Computed values

Q: What does PET-OMAD-S (machine-learned potential) give for LiIO3 (space group P63)?
A: The average volume per atom is 13 Å³ per atom.
Experimentally, it has a volume of 13.44 Å³/atom (diffraction).

Task: estimate the PBE result for AlHfTaO6 (space group P-31c).
Answer: average volume per atom 11 Å³ per atom

Q: What does r²SCAN give for rhombohedral Ta5B12 (space group R-3m) (spin-restricted)?
A: The average volume per atom is 9 Å³ per atom.

Q: What does PET-OMAD-S (machine-learned potential) give for rock-salt titanium(III) nitride (space group Fm-3m) (uniaxial strain ∥ [111]: +2.4%)?
A: The average volume per atom is 9 Å³ per atom.
Experiment gives unstrained TiN (Fm-3m) a volume of 9.49 Å³/atom (diffraction).

Q: What does PET-OMAD-S (machine-learned potential) give for tetragonal lutetium nickel borocarbide (space group I4/mmm)?
A: The average volume per atom is 10 Å³ per atom.

Q: What does r²SCAN give for CaB2C2 (space group I4/mcm)?
A: The average volume per atom is 11 Å³ per atom.

Task: estimate the r2SCAN+rVV10 result for tetragonal Ba2PbI3F3 (space group P4/nmm).
Answer: average volume per atom 27 Å³ per atom

Task: estimate the PET-MAD-S 1.6 (machine-learned potential) result for rhombohedral ZrNbC (space group R3m).
Answer: average volume per atom 16 Å³ per atom